DFT results

formula	space group	functional	volume [Å³ per atom]	experiment
Rb₂TeO₃	P321, #150	DFT (PBEsol)	22.6	Rb2TeO3 (C2/m): volume = 22.73 Å³/atom (diffraction)
Pt₂Au₃	R3̄m, #166	DFT (r2SCAN)	16.6	-